DFT results

Q: What does HSEsol give for Br32Li8SSn11 (No. 12)?
A: The average volume per atom is 31.3 Å^3/atom.

Task: estimate the r²SCAN result for CoN5Ti2Y2 (No. 15).
Answer: average volume per atom 11.3 Å^3/atom

Q: What does SCAN+rVV10 give for MgCd4S3Se2 (R3m)?
A: The average volume per atom is 25.8 Å^3/atom.

Q: What does r²SCAN give for Tc3Ge (P63/mmc)?
A: The average volume per atom is 14.2 Å^3/atom.

Task: estimate the r²SCAN result for CuLiNiSb2Zn (No. 24).
Answer: average volume per atom 17.5 Å^3/atom

Q: What does EAM (force field) give for hcp Cu (P63/mmc)?
A: The average volume per atom is 12.0 Å^3/atom.
In experiments on Cu (Fm-3m), the volume is 11.81 Å³/atom (diffraction).

Q: What does r²SCAN give for Au3Ga2 (P4132)?
A: The average volume per atom is 17.2 Å^3/atom.

Task: estimate the r²SCAN result for As4La2Ni3Pt (No. 115).
Answer: average volume per atom 17.7 Å^3/atom